{"formula": "hexagonal Sn3Ga2Ba", "sg": "P6/mmm", "xc": "DFT-r2SCAN", "real part of the dielectric constant at a wavelength of 633 nm": -23, "imaginary part of the dielectric constant at a wavelength of 633 nm": 20}
{"formula": "cubic ReW3", "sg": "Pm-3n", "xc": "DFT-r2SCAN", "ρ [g/cm³]": 19.45, "ΔE vs. competing phases [meV atom⁻¹]": 36, "E_coh [eV per atom]": 7.83, "Fermi-level density of states [per eV per atom]": 0.81}
{"formula": "tetragonal InCuAu2", "sg": "I-4m2", "xc": "DFT-r2SCAN", "average volume of gold atoms by Bader partitioning [Å³]": 19.8, "average volume of copper atoms by Bader partitioning [Å³]": 12.7, "average volume of indium atoms by Bader partitioning [Å³]": 15.4}
{"formula": "tetragonal Be4BaLi2O6", "sg": "P4/ncc", "xc": "DFT-r2SCAN", "convex hull distance ΔE_hull [meV atom⁻¹]": 0.0, "E_coh [eV per atom]": 5.63, "ρ [g/cm³]": 4.02}
{"formula": "orthorhombic Al3GaP3Sb", "sg": "Amm2", "xc": "GFN1-xTB (tight binding)", "cell volume per atom [Å3/atom]": 22}
{"formula": "rhombohedral Sc2SiGeSe6", "sg": "R3", "case": "-3% biaxial strain parallel to (0001)", "xc": "r2SCAN+D3(BJ)", "lowest optical phonon frequency at Γ (imaginary shown as negative) [cm⁻¹]": 85.84}
{"formula": "tetragonal Fe2Sr2OS2F2", "sg": "I4/mmm", "case": "T/K = 300", "xc": "DFT-r2SCAN", "lattice heat conductivity [W/(m·K)]": 2.8, "κ_lat without phonon-isotope scattering [W/(m·K)]": 2.8, "polycrystalline lattice thermal conductivity (100 nm grain size) [W/(m·K)]": 2.2, "thermal diffusivity α (lattice only) [mm²/s]": 1.2, "ρc_v [MJ/(m³ K)]": 2.32, "heat-capacity-weighted anharmonic phonon linewidth as a percentage of frequency": 4.7}
{"formula": "Co3MnO8", "sg": "R-3m", "case": "at 600 K", "xc": "r2SCAN+U+rVV10", "frequency at 50% cumulative lattice thermal conductivity for 100 nm grains [cm⁻¹]": 163, "frequency at 90% cumulative lattice thermal conductivity for 100 nm grains [cm⁻¹]": 333}
{"formula": "orthorhombic HfCe2GeN5", "sg": "Cmc21", "xc": "DFT-r2SCAN", "net μ_spin (SOC) [μB per formula unit]": 0.77}
{"formula": "hexagonal CsSb4O6Br", "sg": "P6/mmm", "xc": "r2SCAN+rVV10 shifted to the HSE06 gap", "lowest photon energy with direct absorption coefficient α_dir ≥ 1 μm⁻¹ [eV]": 4.10, "computed onset–gap separation (E_onset − E_gap) [eV]": 0.33, "lowest photon energy with direct absorption coefficient α_dir ≥ 10 μm⁻¹ [eV]": 4.15, "coefficient of direct absorption for 589 nm light [per μm]": 0.00, "theoretical maximum power conversion efficiency of a 0.5 μm thick solar cell from direct absorption [%]": 0.0}
{"formula": "tetragonal Al8Fe4Er", "sg": "I4/mmm", "xc": "DFT-r2SCAN", "volume-normalized absorption cross section of a small nanosphere in water (400–700 nm) [μm²/μm³]": 15, "volume-normalized absorption cross section of a small nanosphere in water (700–1350 nm) [μm²/μm³]": 5.6}
{"formula": "hexagonal In13Au9Ba4", "sg": "P-6m2", "xc": "DFT-r2SCAN", "number of electrons in occupied 5p states per In atom": 2.3, "DOS-weighted average of E − EF over occupied In 5p states [eV]": -3.12}
{"formula": "orthorhombic Au2Sb", "sg": "Cmcm", "xc": "DFT-r2SCAN", "elastic stiffness constant C11 [GPa]": 104, "elastic stiffness constant C12 [GPa]": 102, "elastic stiffness constant C13 [GPa]": 88.9, "elastic stiffness constant C22 [GPa]": 124, "elastic stiffness constant C23 [GPa]": 90.5, "elastic stiffness constant C33 [GPa]": 191}
{"formula": "amorphous indium hafnium zinc tin oxide (In0.5Hf0.24Zn0.14Sn0.12O1.61)", "xc": "r2SCAN+rVV10", "remark": "a learned potential made the glass; this method failed its lab check; its conductivities tend to be low", "Allen–Feldman κ at 600 K [W/(m·K)]": 0.902}
{"formula": "tetragonal Ni2KSe2", "sg": "I4/mmm", "xc": "SevenNet-0 (machine-learned potential)", "cell volume per atom [Å3/atom]": 21, "experimental value": "volume 20.49 Å³/atom (diffraction)"}
{"formula": "rhombohedral HfZnO3(01-15) surface", "sg": "R-3c", "xc": "DFT-r2SCAN", "surface energy γ [J m⁻²]": 1.4}